Task: estimate the r2SCAN meta-GGA result for Pb<sub>2</sub>ZrTiO<sub>6</sub> (PZT 50/50) (I4mm, No. 107).
Answer: effective mass of electrons 1.00 m_e

Q: What does HSE06 hybrid DFT give for the (0001) surface of delta-GaSe (P63mc) (ending in Se over Ga, from the bulk band edges)?
A: The surface electron affinity (EA) is 3.63 eV.
As measured, GaSe (phase not stated) has a surface electron affinity of 3.35 eV.

Task: estimate the r2SCAN meta-GGA result for HfPd (Cmcm).
Answer: ω<sub>p</sub> 3.63 eV, rms Fermi velocity ⟨v_F²⟩^(1/2) 4.07 ×10⁵ m/s, figure of merit ρ<sub>0λ</sub> 16.8 ×10⁻¹⁶ Ω m², lowest Drude plasma frequency 3.44 eV, Drude plasma energy (maximum over directions) 3.88 eV and resistivity × MFP along the best axis 14.8 ×10⁻¹⁶ Ω m²

Task: estimate the r2SCAN+rVV10 result for cubic Nb(100)/cubic GeTe(100).
Answer: shortest interfacial contact distance 2.51 Å and interface dipole potential -0.86 eV

Task: estimate the r2SCAN meta-GGA result for Ir<sub>3</sub>Mo on an amorphous HfSiO<sub>4</sub> substrate (remark: a learned potential made the glass; this method failed a lab check: effective work function on HfO₂).
Answer: effective gate work function φ<sub>m</sub>,eff 4.631 eV

Q: What does r2SCAN+rVV10 with HSE06 band edges give for a rhombohedral In<sub>6</sub>WO<sub>12</sub>(0001)/hexagonal MoSe<sub>2</sub>(0001) heterostructure?
A: The ΔE<sub>v</sub> (In<sub>6</sub>WO<sub>12</sub> relative to MoSe<sub>2</sub>) is -2.09 eV and the ΔE<sub>c</sub> (In<sub>6</sub>WO<sub>12</sub> relative to MoSe<sub>2</sub>) is 0.234 eV.

Q: What does r2SCAN meta-GGA give for Mg<sub>2</sub>NiAs<sub>2</sub> (P6<sub>3</sub>/mmc, No. 194)?
A: The real permittivity ε′ at 633 nm is -2.6 and the imaginary part of the dielectric constant at a wavelength of 633 nm is 8.7.

Task: estimate the DD-r2SCANH result for SnBr2 (Pnma) (-3% uniaxial strain along [001]).
Answer: calculated VBM–CBM gap 3.55 eV
Experiment gives unstrained SnBr2 (Pnma) a band gap of 3.5 eV (single crystal, 300 K, optical absorption).

Task: estimate the r2SCAN + SOC result for holes in the valence band of stibnite antimony trisulfide (Pnma, No. 62).
Answer: Seebeck coefficient α for a doping density of 1e+18/cm³ at 900 K 744 μV/K, Seebeck coefficient α for a doping density of 1e+19/cm³ at 900 K 551 μV/K, Seebeck coefficient α for a doping density of 1e+20/cm³ at 900 K 355 μV/K and Seebeck coefficient α for a doping density of 1e+21/cm³ at 900 K 174 μV/K

Q: What does r2SCANh give for In<sub>4</sub>Se<sub>3</sub> (tetraindium triselenide) (Pnnm, No. 58)?
A: The calculated VBM–CBM gap is 0.99 eV.
Measurements on it find a band gap of 0.64 eV (orthorhombic, direct).

Q: What does r2SCAN meta-GGA give for BaCdOPo (P6<sub>3</sub>mc, No. 186) (+1.5% biaxial strain in the (10-10) plane)?
A: The lowest optical-branch frequency at the BZ center (negative for an imaginary mode) is 26.84 cm^-1.

Task: estimate the r2SCAN+rVV10 with HSE06 band edges result for O substituting for As (O<sub>As</sub>) in SrCa<sub>8</sub>As<sub>6</sub> (R-3, No. 148).
Answer: FWHM at 300 K of the luminescence from hole capture by a centre of charge 0 0.44 eV

Task: estimate the r2SCAN meta-GGA result for BaPt<sub>2</sub> (P6/mmm, No. 191).
Answer: Fermi-level density of states 0.11 per eV per atom

Q: What does DD-RSH-CAM give for 21R-SiC (R3m)?
A: The calculated widest band gap in the vicinity of the Fermi level is 3.013 eV and the calculated energy gap between occupied and unoccupied states is 3.013 eV.
As measured, it has a band gap of 2.86 eV (21R, 4.2 K, indirect, exciton gap (exciton binding energy not added)).

Q: What does r2SCAN+rVV10 give for Cs<sub>3</sub>CePu<sub>2</sub>Se<sub>6</sub> (C2/m, No. 12)?
A: The site-projected magnetic moment of Ce is 1.03 Bohr magnetons and the site-projected magnetic moment of Pu is 4.84 Bohr magnetons.

Task: estimate the HSE06 hybrid DFT result for FrLiZnSe<sub>2</sub> (I-4m2, No. 119).
Answer: calculated smallest valence-to-conduction band separation at the same k-point 2.79 eV, calculated SOC-corrected band gap 2.61 eV and calculated smallest same-k valence-to-conduction gap with SOC 2.61 eV

Task: estimate the HSE06 + SOC result for a GaSb/In<sub>0.125</sub>Al<sub>0.875</sub>As<sub>0.25</sub>Sb<sub>0.75</sub> heterostructure, (001) orientation, at the in-plane lattice constant of GaSb.
Answer: ΔE<sub>v</sub> (GaSb relative to In<sub>0.125</sub>Al<sub>0.875</sub>As<sub>0.25</sub>Sb<sub>0.75</sub>) 0.478 eV, calculated E<sub>g</sub>(GaSb) 0.589 eV and calculated E<sub>g</sub>(In<sub>0.125</sub>Al<sub>0.875</sub>As<sub>0.25</sub>Sb<sub>0.75</sub>) 1.410 eV

Task: estimate the r2SCAN+rVV10 result for Cs<sub>3</sub>PdCl<sub>6</sub> (P2<sub>1</sub>/c, No. 14).
Answer: n(Cs 5p) per atom summed over filled states 6.0, centroid of the occupied Cs 5p PDOS (E<sub>VBM</sub> = 0) -7.33 eV, n(Pd 4d) per atom summed over filled states 8.4, centroid of the occupied Pd 4d PDOS (E<sub>VBM</sub> = 0) -3.29 eV, n(Cl 3p) per atom summed over filled states 5.6 and centroid of the occupied Cl 3p PDOS (E<sub>VBM</sub> = 0) -2.30 eV

Q: What does the study of a defect (r2SCAN, against HSE06's band edges) give for Pd substituting for Bi (Pd<sub>Bi</sub>) in Bi<sub>2</sub>MoO<sub>6</sub> (Aea2, No. 41)?
A: The mid-gap defect formation energy in the most favourable chemical-potential limit is 1.59 eV.

Q: What does r2SCAN meta-GGA give for Cu<sub>6</sub>GeMoS<sub>8</sub> (P6<sub>3</sub>mc, No. 186)?
A: The root mean square atomic displacement (S, ∥ c, 298 K) is 0.092 Å and the rms displacement of S perpendicular to c at 298 K is 0.095 Å.

Q: What does r2SCAN meta-GGA give for La<sub>2</sub>Au<sub>3</sub>Zn<sub>4</sub>Ga (P-4m2, No. 115)?
A: The resistivity–mean free path product along the worst axis is 29.6 ×10⁻¹⁶ Ω m².

Task: estimate the r2SCAN meta-GGA result for Ca2Rh3P3 (Immm).
Answer: imaginary part of the interband dielectric function at 3 eV 9.6 and imaginary part of the interband dielectric function at 5 eV 5.6

Task: estimate the r2SCAN meta-GGA result for the Mn<sub>6</sub>Co<sub>5</sub>Ge(0001) surface (P3m1, No. 156).
Answer: surface energy per unit area 1.91 J m⁻²

Task: estimate the HSE06 hybrid DFT result for As substituting for Ge (As<sub>Ge</sub>) in a-Ge<sub>33.33</sub>O<sub>66.67</sub> (mean over sites) (remark: this method missed its lab check; a learned potential made the glass; often inside a band).
Answer: vertical (Franck–Condon) 0 → -1 transition level above the VBM 5.00 eV and 0 → -1 charge transition level below the conduction band bottom, atoms fixed in the relaxed structure of charge state 0 0.23 eV